{"formula": "AgZn₈Ga₂", "sg": "C2/m, No. 12", "xc": "r2SCAN", "wavelength at the reflectance minimum [nm]": 430, "reflectance R(λ_dip) [%]": 77}
{"formula": "Sr₃Sc₂O₅Te", "sg": "P4/mmm, No. 123", "xc": "r2SCAN", "volume per atom [Å^3/atom]": 17.3}
{"formula": "T′-phase La₂CuO₄", "case": "start: r²SCAN+U", "xc": "spin-polarised G₀W₀@r²SCAN+U", "G0W0 quasiparticle energy of the lowest unoccupied d level measured from E_C (r2SCAN+U start) [eV]": 0.00}
{"formula": "Ti₁₂Ga₃Ge", "sg": "P6̄m2, No. 187", "xc": "r2SCAN", "shear modulus [GPa]": 58, "Young's modulus [GPa]": 150}
{"formula": "Bi₂FeO₆", "sg": "P4₂/mnm, No. 136", "xc": "r²SCAN+U", "volume per atom [Å^3/atom]": 13.1}
{"formula": "Mn2SiO5", "sg": "I41/a", "xc": "r²SCAN+U", "magnetization M [μB per atom]": 0.00}
{"formula": "Mn₂Nb₅O₄", "sg": "I4/mmm, No. 139", "xc": "r2SCAN", "ρ [g/cc]": 7.85, "energy above the convex hull of competing phases [meV atom⁻¹]": 58, "atomization energy per atom [eV per atom]": 6.11, "density of states at the Fermi level [per eV per atom]": 0.37}
{"formula": "Sr₂InTaO₆", "sg": "P2₁/c, No. 14", "xc": "r2SCAN", "occupation n_2p per O atom": 5.1, "oxygen 2p band centre (filled states only, valence band top at zero) [eV]": -1.64}
{"formula": "U₃Co₂Si₇", "sg": "Cmmm, No. 65", "xc": "r2SCAN", "ω_p [eV]": 1.60, "Fermi velocity v_F (rms) [×10⁵ m/s]": 1.75, "ρ_0λ product [×10⁻¹⁶ Ω m²]": 38.9, "minimum plasma energy ħω_p [eV]": 1.14, "max. plasma freq. [eV]": 1.98, "ρλ along the most favorable axis [×10⁻¹⁶ Ω m²]": 26.8}
{"formula": "CaPdGaGe₂", "sg": "I4mm, No. 107", "xc": "r2SCAN", "B_0 [GPa]": 81}
{"formula": "Mg6ZnMnO8", "sg": "P4/mmm", "xc": "PBEsol+DMFT at 600 K, paramagnetic", "highest DMFT-calculated instantaneous local moment along the quantization axis [μ_B]": 4.83, "largest screened local moment along one axis from paramagnetic DMFT [μ_B]": 4.81, "DMFT band gap in the paramagnetic phase [eV]": 2.83}
{"formula": "VMnRu₂", "sg": "P4/mmm, No. 123", "xc": "r2SCAN", "magnetization M [μB per atom]": 0.96}
{"formula": "distrontium silicide (001)/Bi₂TeO₆(010)", "xc": "r²SCAN+rVV10 with HSE06 band edges", "valence-band edge of Sr₂Si above that of Bi₂TeO₆ [eV]": 2.13, "conduction-band edge of Sr₂Si above that of Bi₂TeO₆ [eV]": -0.04}
{"formula": "HoRh2", "sg": "Fd-3m", "xc": "PBE", "volume per atom [Å^3/atom]": 17.7, "expt.": "volume 17.06 Å³/atom (diffraction)"}
{"formula": "Rb4SSe", "sg": "P4/mmm", "case": "+0.5% biaxial strain in the (001) plane", "xc": "r2SCAN", "minimum optical phonon frequency ω_min at the Γ point (imaginary modes negative) [cm⁻¹]": 48.80, "average ε_∞": 3.041, "long-wavelength refractive index n_∞ averaged over polarisation directions": 1.744, "signed birefringence (n_ε − n_ω)": 0.000}
{"formula": "Hf₄SiN₂", "sg": "Cmcm, No. 63", "case": "In(Si) center, 1 of 4 replaced", "xc": "LDA", "remark": "doubtful: it includes the strain energy of another functional's geometry", "substitution energy [eV]": 1.88}
{"formula": "TiVN2", "sg": "Fd-3m", "xc": "r2SCAN", "highest magnetic moment on any atom [μ_B]": 1.40, "magnetization [T]": 0.00, "magnitude of the spin polarisation of the Fermi-level density of states [%]": 0.00, "energy change from FM to the most stable non-FM ordering [meV per magnetic atom]": -156.9}
{"formula": "Ag₂SiS₃", "sg": "P2₁/c, No. 14", "case": "2p core orbital of sulfur, reference: 2H-TaS2, in space group 194", "xc": "r2SCAN", "binding energy relative to the valence band maximum [eV]": 161.55, "shift in binding energy [eV]": 0.74, "initial-state component of the XPS chemical shift [eV]": 0.01, "screening contribution to ΔE_B [eV]": 0.72}
{"formula": "Na2InCrO4", "sg": "P2/m", "xc": "r²SCAN+U", "hole eff. mass (b direction) [m_0]": 4.0, "m*_h (7° off [101]) [m_0]": 18}
{"formula": "Ag2PbNpBr8", "sg": "P-1", "xc": "HSE06", "theoretical smallest direct gap [eV]": 1.81}
{"formula": "Ca₅Al₆O₁₄", "sg": "Cmc2₁, No. 36", "xc": "r2SCAN", "ρ [g/cc]": 3.06, "energy above the convex hull of competing phases [meV atom⁻¹]": 0, "atomization energy per atom [eV per atom]": 6.18, "expt.": "density 3067 kg/m³, or 3.067 g/cm³ (X-ray density)"}
{"formula": "In₂PuO₆", "sg": "P4₂/mnm, No. 136", "xc": "r2SCAN", "volume per atom [Å^3/atom]": 13.4}
{"formula": "TiCoAl", "sg": "I4mm", "xc": "WC", "average DOS within approximately ±0.2 eV of the Fermi level [states/eV per atom]": 0.961, "⟨v_F⟩ [10⁵ m/s]": 2.229}
{"formula": "melt-quenched amorphous arsenic-sulfur (45 at.% As and 55 at.% S)", "xc": "r²SCAN+rVV10", "remark": "a learned potential made the glass; this method failed its lab check; its conductivities tend to be low", "harmonic Allen-Feldman heat conductivity at 300 K [W/(m·K)]": 0.182, "α(300 K) [mm²/s]": 0.128}